When NbBeB (space group I4_1md, No. 109) is calculated with r2SCAN, the electrical resistivity at 300 K is 10.8 uOhm cm.
We ran PBEsol on CuZnSTe (space group R3m, No. 160) and found that its D(E) averaged from about 0.4 eV below to about 0.4 eV above EF is 0.370 states/eV per atom.
When ThAu2Si2 (space group I4/mmm, No. 139) is calculated with r2SCAN, the r2SCAN plasma frequency is 4.29 eV, the 300 K resistivity of 8-nm-wide square nanowires calculated with the r²SCAN functional is 46.2 uOhm cm, the Ziman resistivity ρe-ph at T = 77 K (r²SCAN) is 6.21 uOhm cm, the phonon-limited (1/ρ)(dρ/dT) at T = 300 K from r2SCAN is 0.352 % per K, the Drude relaxation time at 300 K (r2SCAN) is 8.7 fs and the ratio of the largest to the smallest principal resistivity calculated with r2SCAN is 1.44.
When CdCrO4 (space group Cmcm, No. 63) is calculated with r2SCAN, the Fröhlich coupling constant for electrons is 4.29, the electron Fröhlich polaron binding energy E_pol is 208.7 meV, the Fröhlich αh is 3.03, the hole Fröhlich polaron binding energy E_pol is 141.7 meV, the average energy of the polar LO modes is 45 meV and the clamped-ion dielectric constant ε∞ for polaron modeling is 3.87.
When ScIrB4 (space group Immm) is calculated with r2SCAN, the mass per unit volume is 8.38 g cm⁻³, the decomposition energy (negative if stable) is 295 meV per atom, the atomisation energy per atom is 6.33 eV/atom and the density of states at the Fermi energy is 0.21 per eV per atom.
We ran PBE on the (001) surface of Na3HF2 (space group C2/m) (12.7 Å film) and found that its surface energy per unit area is 0.35 J m⁻².
We ran r2SCAN on double perovskite LiLa2NbO6 and found that its highest Γ-point phonon frequency without LO–TO splitting is 716 cm-1, its Raman efficiency of the most intense line between 120 and 400 cm⁻¹ is 72.9 10⁻⁹ per cm and steradian, its differential Raman cross-section per unit volume summed over all non-LO lines between 120 and 400 cm⁻¹ is 420.0 10⁻⁹ per cm and steradian and its area of the most intense Raman band in the 120–400 cm⁻¹ range as a percentage of the full-spectrum area is 7 %.
We ran r2SCAN on Cu2BeZn (space group P4/mmm) and found that its mass per unit volume is 7.61 g cm⁻³, its decomposition energy (negative if stable) is 8 meV per atom, its atomisation energy per atom is 3.37 eV/atom and its density of states at the Fermi energy is 0.23 per eV per atom.
When HgHfO3 (space group R-3c, No. 167) is calculated with HSE06, the calculated bandgap is 2.81 eV.
When ordered Mg0.5Zn0.5O (space group P-4m2, No. 115) (biaxial ε∥ = -1.6%, (100) plane) is calculated with PBEsol, the electron effective mass m* is 0.26 mₑ.
When MnTcO3 (space group R-3) (u: 4.2, double counting: following, kelvin: 600) is calculated with PBEsol+DMFT at 600 K with U = 4.2 eV, paramagnetic, the energy gap from paramagnetic DMFT is 1.4 eV, the largest long-lived local moment of the paramagnet along a single axis from dynamical mean-field theory is 4.7 μ_B and the highest DMFT-calculated instantaneous local moment along the quantization axis is 4.77 μ_B.
When chalcopyrite CuTlSe2 is calculated with PBEsol, the mean atomic volume is 25.2 Å3/atom. As measured, it has a volume of 24.81 Å³/atom (diffraction).
We ran vdW-DF3-opt2 on BiCdO3 (space group R3, No. 146) and found that its mass per unit volume is 8.38 g cm⁻³ and its decomposition energy (negative if stable) is -2 meV per atom.
When CsTl7(TeO3)4 (space group P1, No. 1) is calculated with r2SCAN, the r2SCAN electronic dielectric constant is 4.70.
When FeO (space group I-4m2, No. 119) (double counting: following, kelvin: 600) is calculated with PBEsol+DMFT at 600 K, paramagnetic, the paramagnetic DFT+DMFT gap is 1.2 eV, the largest long-lived local moment of the paramagnet along a single axis from dynamical mean-field theory is 3.8 μ_B and the highest DMFT-calculated instantaneous local moment along the quantization axis is 3.85 μ_B.
When Co2Ge3S8 (space group I-4, No. 82) is calculated with r2SCAN, the magnetization M is 0.00 μB per atom.